Q: What does GGA-PBEsol give for NiAu3 intermetallic (P6_3/mmc)?
A: The formation energy from the elements is 0.08 eV per atom.

Task: estimate the r²SCAN result for Ca8H2As4O (I4/mmm).
Answer: formation energy from the elements -1.50 eV per atom

Task: estimate the r²SCAN result for a statistically disordered mixed crystal of (ZrxTa1−x)2Si (x = 0.25) (I4/mcm).
Answer: formation energy from the elements -0.64 eV per atom

Q: What does r²SCAN give for NiAgCu3Al2 intermetallic (Cm)?
A: The formation energy from the elements is -0.19 eV per atom.

Q: What does r²SCAN+rVV10 give for FeInIrS5 (P-1)?
A: The formation energy from the elements is -0.48 eV per atom.

Task: estimate the r²SCAN result for titanium molybdenum nitride (Ti2MoN4) (Pnma).
Answer: formation energy from the elements -1.33 eV per atom

Q: What does r²SCAN+rVV10 give for C13H15CuN3O5 (Pc)?
A: The formation energy from the elements is -0.33 eV per atom.

Task: estimate the PET-OMat-S (machine-learned potential) result for CaTiIr intermetallic (P4/nmm).
Answer: formation energy from the elements -0.59 eV per atom

Q: What does r²SCAN give for TbPdIn intermetallic (P-62m)?
A: The formation energy from the elements is -0.92 eV per atom.

Q: What does r²SCAN give for CaZn3 intermetallic (Cmcm)?
A: The formation energy from the elements is -0.26 eV per atom.

Q: What does MS1 give for Ba3In2O6 (I4/mmm)?
A: The formation energy from the elements is -2.28 eV per atom.

Q: What does PET-MAD-S 1.6 (machine-learned potential) give for MgSiAsP (P-4) (superlattice period 2 + 2)?
A: The formation energy from the elements is -0.46 eV per atom.

Task: estimate the r²SCAN result for cesium scandium selenide (CsSc6Se8) (P2/m).
Answer: formation energy from the elements -1.89 eV per atom

Q: What does MACE-MPA-0 (machine-learned potential) give for ZrTaPd8 intermetallic (Cmmm)?
A: The formation energy from the elements is -0.27 eV per atom.

Q: What does r²SCAN give for MgCu2-type Al2Tb?
A: The formation energy from the elements is -0.59 eV per atom.

In the lab, SiS2 (Ibam) shows a formation enthalpy of -250 kJ/mol (298 K, thermochemical tables).
Q: What does r²SCAN+D3(BJ) give for tetragonal SiS2 (I-42d)?
A: The formation energy from the elements is -0.82 eV per atom.

Q: What does r²SCAN+rVV10 give for C10H11Br2CuNO5S (P-1)?
A: The formation energy from the elements is -0.33 eV per atom.

Task: estimate the r²SCAN+U result for magnesium titanium vanadium oxide (MgTi3V9O16) (R-3m).
Answer: formation energy from the elements -2.58 eV per atom

Q: What does rev-vdW-DF2 give for Ba3MgTa2O9 (P-3m1)?
A: The formation energy from the elements is -3.23 eV per atom.

Task: estimate the r²SCAN result for ReIr3 intermetallic (P6_3/mmc).
Answer: formation energy from the elements -0.14 eV per atom

Task: estimate the r²SCAN result for FeBON (P4/nmm).
Answer: formation energy from the elements -0.59 eV per atom

Task: estimate the PET-OMAD-S (machine-learned potential) result for Sn6SiGe3 (Imm2).
Answer: formation energy from the elements 0.06 eV per atom

Task: estimate the HSE result for V2CGe (C2/m) (remark: doubtful: it includes the strain energy of another functional's geometry).
Answer: formation energy from the elements -0.49 eV per atom

Task: estimate the GGA-PBE result for Y2C electride (R-3m).
Answer: formation energy from the elements -0.31 eV per atom

Task: estimate the HSE result for MgAg2SnSe4 (I-42m).
Answer: formation energy from the elements -0.61 eV per atom

Q: What does r²SCAN+rVV10 give for Rb2SnAs2S6 (P-3)?
A: The formation energy from the elements is -0.75 eV per atom.

Task: estimate the r²SCAN+rVV10 result for Ni4YPSe4 (P3).
Answer: formation energy from the elements -0.81 eV per atom

Q: What does r²SCAN give for chalcopyrite AlAgSe2 (I-42d)?
A: The formation energy from the elements is -0.74 eV per atom.

Q: What does HSE give for barium palladium phosphide (Ba2Pd3P3) (Immm)?
A: The formation energy from the elements is -1.00 eV per atom.

Task: estimate the r²SCAN result for NaGdGeO4 (Pnma).
Answer: formation energy from the elements -2.63 eV per atom

Task: estimate the r²SCAN+U result for francium titanium fluoride (Fr3TiF6) (Immm).
Answer: formation energy from the elements -3.27 eV per atom

Task: estimate the r²SCAN result for Hf5Co2Bi2 (Cmce).
Answer: formation energy from the elements -0.29 eV per atom